intermetallic Ru2Ag in No. 187
functional: PET-OMat-S (machine-learned potential)
lowest zone-center optical phonon frequency (negative if imaginary): 46.42 cm⁻¹

Li2TaO3 (lithium tantalum oxide) in No. 12
functional: r2SCAN meta-GGA
mean on-site interatomic force constant (IFC) for Li: 49 N/m
mean on-site interatomic force constant (IFC) for Ta: 518 N/m
mean on-site interatomic force constant (IFC) for O: 205 N/m

tetragonal cesium superoxide
functional: r2SCAN+SOC
average volume per atom: 23.0 Å³/atom
expt.: volume = 24.55 Å³/atom (diffraction)

intermetallic Sr5In4Sn in No. 123
functional: r2SCAN meta-GGA
Sr–In nearest-neighbor distance: 3.47 Å
Sr–Sn nearest-neighbor distance: 3.50 Å

CaCu2Si8O20 in No. 114
functional: r2SCAN shifted to the HSE06 gap
photon energy at which the direct absorption coefficient reaches 1 μm⁻¹: 3.32 eV
calculated absorption onset relative to the band gap: 0.00 eV
photon energy at which the direct absorption coefficient reaches 10 μm⁻¹: 3.37 eV
direct absorption coefficient at 589 nm: 0.00 per μm
ideal PCE at 0.5 μm absorber thickness (direct transitions only): 2.1 %

Ti2Ni2SiGe in P21/m, 2 + 2 superlattice
functional: GGA-PBEsol
transverse sound velocity v_t of the polycrystalline aggregate: 3.934 km/s
Θ_D (elastic): 551.8 K

C14H9BrO3S in No. 4
functional: r2SCAN+rVV10
hole effective mass at 2° from the a axis: 5.9 m_e
effective mass of holes at 2° to the ab-plane normal: 31 m_e
m_h* along b: 40 m_e

RbF·H2O in No. 62
functional: r2SCAN meta-GGA
electron DOS effective mass: 0.51 m_e
effective density of states at the conduction band edge at 300 K: 9.1e+18 per cm³
E_CB2 − E_CB1: 2.00 eV
m_h*: 18 m_e
m_h* (DOS): 18 m_e
valence band effective density of states N_v at 300 K: 1.9e+21 per cm³